Calculated properties

We ran r²SCAN+U on the (112) surface of FePO4 (space group Cmcm) (ending in O over O, O and PO) and found that its surface energy γ is 0.6 J/m^2.

We ran r²SCAN+U on Na2NiPuO6 (space group P21/c) and found that its principal component of the electric field gradient at the sodium site is -0.73 ×10²¹ V/m², its asymmetry parameter of the electric field gradient at Na is 0.15, its unsigned quadrupole coupling constant (QCC) of Na is 1.84 MHz, its highest NQR transition frequency for Na is 0.923 MHz, its principal component of the electric field gradient at the nickel site is -1.86 ×10²¹ V/m² and its asymmetry parameter of the electric field gradient at Ni is 0.43.

When p-type conduction in Cd<sub>4</sub>SSe<sub>2</sub>Te (space group I-42m) is calculated with HSE06+SOC, the thermoelectric power at 300 K and a carrier density of 1e+18 cm⁻³ is 466 μV K⁻¹, the thermoelectric power at 300 K and a carrier density of 1e+19 cm⁻³ is 280 μV K⁻¹, the thermoelectric power at 300 K and a carrier density of 1e+20 cm⁻³ is 135 μV K⁻¹ and the thermoelectric power at 300 K and a carrier density of 1e+21 cm⁻³ is 43 μV K⁻¹.

When O<sub>2</sub>Zr (space group Pnma) is calculated with r²SCAN, the formation energy is -3.7 eV atom⁻¹. In experiments on O2Zr (phase not stated), the formation enthalpy is -1090 kJ/mol (298 K).

When C2H5CdN3O5S (space group P-1) is calculated with r²SCAN+rVV10, the energy above the convex hull is 146 meV per atom, the cohesive energy is 4.30 eV atom⁻¹ and the mass per unit volume is 2.62 g/cm³.

When Li<sub>7</sub>Nb<sub>12</sub>O<sub>24</sub> (space group P-1) is calculated with r²SCAN, the mean atoms-in-molecules (AIM) basin volume for Li is 3.1 Å3, the mean atoms-in-molecules (AIM) basin volume for Nb is 10.9 Å3 and the mean atoms-in-molecules (AIM) basin volume for O is 13.1 Å3.

When Pt<sub>3</sub>SnTe<sub>8</sub> (space group P-3m1) is calculated with PBEsol, the density of states N(E) averaged over approximately E<sub>F</sub> ± 0.4 eV is 0.341 states/eV per atom and the mixing energy relative to PtTe<sub>2</sub> and SnTe<sub>2</sub> in the P-3m1 structure is -0.461 meV per atom.

We ran N12 on InV<sub>2</sub> (space group I4/mmm) (biaxially strained by -1% in the (001) plane) and found that its density of states N(E) averaged over approximately E<sub>F</sub> ± 0.2 eV is 0.710 states/eV per atom, its ⟨v<sub>F</sub>⟩ is 3.474 10⁵ m/s, its E(ε) − E(0) is 2.590 meV per atom and its mean in-plane normal stress in the tension-positive convention is -2.508 GPa.

We ran r²SCAN on Al<sub>3</sub>Ba<sub>2</sub> (space group Immm) and found that its shortest Al–Al distance is 2.74 Å and its closest Ba–Al contact distance is 3.54 Å.

We ran r²SCAN+U+rVV10 on Br<sub>2</sub>ClFe (space group Imm2) and found that its energy above the convex hull is 60 meV per atom and its mass per unit volume is 3.86 g/cm³.

We ran PBEsol on ZrV2WN2 (space group I-4m2) and found that its density of states N(E) averaged over approximately E<sub>F</sub> ± 0.4 eV is 0.498 states/eV per atom, its highest Γ-point phonon frequency of the simulation cell is 623.1 cm⁻¹ and its relative energy E<sub>rel</sub> (reference: P4mm ordering) is -86.21 meV per atom.

We ran r²SCAN on NaPdTeO6 (space group P-31c) and found that its occupation n_2p per O atom is 4.8 and its O 2p-band center vs. E<sub>F</sub> (occupied states) is -2.55 eV.

We ran r²SCAN on TaV<sub>4</sub>Zr (space group F-43m) and found that its mass per unit volume is 8.39 g/cm³.

When a Mg<sub>Hf</sub>-Sc<sub>Hf</sub> pair in monoclinic HfO<sub>2</sub> (space group P2<sub>1</sub>/c) is calculated with HSE06, the binding energy E<sub>b</sub> (isolated defects minus complex) for E<sub>F</sub> at midgap is -0.35 eV, the binding energy E<sub>b</sub> (isolated defects minus complex) for E<sub>F</sub> at the CBM is -0.35 eV and the binding energy E<sub>b</sub> (isolated defects minus complex) for neutral defects is 0.73 eV.

We ran HSE06+SOC on conduction electrons in normal spinel Mg<sub>2</sub>O<sub>4</sub>Ti (remark: The electrons are so heavy that they may hop rather than move in bands, which the calculation assumes) and found that its thermoelectric power at 600 K and a carrier density of 1e+18 cm⁻³ is -903 μV K⁻¹, its thermoelectric power at 600 K and a carrier density of 1e+19 cm⁻³ is -704 μV K⁻¹, its thermoelectric power at 600 K and a carrier density of 1e+20 cm⁻³ is -506 μV K⁻¹ and its thermoelectric power at 600 K and a carrier density of 1e+21 cm⁻³ is -309 μV K⁻¹.

When AsCrS (space group P2<sub>1</sub>3) is calculated with r²SCAN, the electron band mass is 1.90 m_0.

When BaCa<sub>2</sub>Ge<sub>2</sub>Zn<sub>2</sub> (space group R-3m) is calculated with r²SCAN, the occupation n_4p per Ge atom is 4.2 and the Ge 4p-band center vs. E<sub>F</sub> (occupied states) is -2.74 eV.

We ran HSE06 on SnReF₆ (space group Fm3̄m) and found that its theoretical E<sub>g</sub> is 4.1 eV.

When Na3Tm2SbTe6 (space group C2/m) is calculated with r²SCAN+rVV10 shifted to the HSE06 gap, the refractive index along c* at a wavelength of 589 nm is 3.16, the refractive index along the b axis at 589 nm is 3.70 and the n<sub>a</sub>(589 nm) is 3.72.

We ran PBEsol on a (100) surface slab of Pd<sub>8</sub>SbTe<sub>2</sub> (around 7 Å in thickness, indices relative to the ordered structure's axes, outermost Te exchanged for S) and found that its mean nearest-neighbour distance is 2.424 Å, its distance between the outermost atomic planes is 4.921 Å and its nearest-neighbour distance from a substitution site to the rest of the slab is 2.304 Å.

When CaMg2As2 (space group P-3m1) is calculated with r²SCAN+SOC, the undoped conductivity σ divided by scattering time τ at 900 K is 0.00046 ×10¹⁸ per Ω m s.

When La5CoAg2 (space group Pbam) is calculated with r²SCAN, the mean atoms-in-molecules (AIM) basin volume for La is 28.7 Å3, the mean atoms-in-molecules (AIM) basin volume for Co is 25.4 Å3 and the mean atoms-in-molecules (AIM) basin volume for Ag is 35.8 Å3.

We ran r²SCAN+rVV10 with HSE06 band edges on the point defect Cd<sub>Cu</sub> in AlCdCuTe<sub>3</sub> (space group Cm) (in the growth regime where the defect forms most readily) and found that its midgap formation energy is 0.66 eV.

When BaF<sub>6</sub>Mn (space group R-3m) is calculated with r²SCAN+U, the closest Mn–F contact distance is 1.81 Å and the closest Ba–F contact distance is 2.79 Å.

When OTeTh (space group P4/nmm) (600 K) is calculated with r²SCAN+rVV10, the median velocity of phonons carrying heat along the best-conducting direction is 1.7 km s⁻¹ and the median relaxation time of heat-carrying phonons along the highest-κ direction is 4.5 ps.

We ran r²SCAN on Cu<sub>3</sub>S<sub>4</sub>Ti (space group I-42m) (remark: metallic, and in good metals electrons carry most of the heat) and found that its K/G is 5.76, its P-wave velocity V<sub>P</sub> is 5.03 km s⁻¹, its transverse acoustic velocity is 1.89 km s⁻¹, its mean sound speed is 2.14 km s⁻¹, its Debye temperature is 242 K and its κ<sub>min</sub> is 0.70 W/(m·K).

When LiCrGe2O6 (space group P21/c) is calculated with r²SCAN0, the μ<sub>spin</sub>(Cr) is 2.42 μ_B. In experiments on it, the ordered moment is 2.33 μB (monoclinic pyroxene, low-temperature, powder, for Cr, neutron diffraction).

When AgSn<sub>3</sub>Y<sub>3</sub> (space group C2/m) is calculated with r²SCAN, the elastic constant C<sub>11</sub> is 129 GPa, the elastic constant C<sub>12</sub> is 45.9 GPa, the elastic constant C<sub>13</sub> is 31.0 GPa, the elastic constant C<sub>22</sub> is 119 GPa, the elastic constant C<sub>23</sub> is 60.5 GPa and the elastic constant C<sub>33</sub> is 127 GPa.

When BaCu2H4 (space group Cc) is calculated with r²SCAN, the principal component of the electric field gradient at the barium site is 9.64 ×10²¹ V/m², the asymmetry parameter of the electric field gradient at Ba is 0.29, the unsigned quadrupole coupling constant (QCC) of Ba is 55.0 MHz and the highest NQR transition frequency for Ba is 27.9 MHz.

When Ga<sub>2</sub>Ni<sub>2</sub>Sr (space group Fddd) is calculated with r²SCAN, the unscreened plasma frequency is 3.38 eV, the √⟨v_F²⟩ is 3.97 ×10⁵ m/s, the λ × ρ<sub>0</sub> is 18.4 ×10⁻¹⁶ Ω m², the minimum plasma frequency is 3.02 eV, the maximum plasma energy ħω_p is 3.77 eV and the ρ<sub>0λ</sub> along the best axis is 16.1 ×10⁻¹⁶ Ω m².

When C6H7N3O2 (space group P21/c) is calculated with r²SCAN+SOC, the spin-orbit-induced spin splitting in the valence band is 0.00 meV, the linear spin-splitting coefficient for holes is 0.00 eV Å, the spin-orbit-induced spin splitting in the conduction band is 0.00 meV and the spin-splitting parameter α of the conduction band is 0.00 eV Å.

We ran HSE06 on SmInS3 (space group Pmc21) and found that its κ<sub>L</sub> along the highest-κ<sub>L</sub> direction (BTE, HSE06, 300 K) is 3.92 W/(m·K).